Calculated properties

With vdW-DF3-opt2, we obtain for hexagonal barium platinate [P63/mmc, hexagonal] a ΔE_f of -1.7 eV/atom.

With r²SCAN, we obtain for Li2MgPb [Fm-3m] a V/N of 19 Å^3/atom. Experiment gives it a volume of 19.49 Å³/atom (diffraction).

Calculations on Eu6PbSnO2 [Fm-3m] with r²SCAN yield a magnetization M of 4.2 Bohr magnetons per atom.

Calculations on a 2D sheet of tetragonal zirconium silicon telluride [P4/nmm, tetragonal] (2 layers) with SevenNet-l3i5+D3(BJ) (machine-learned potential) yield an energy of cleavage of 0.9 J/m2.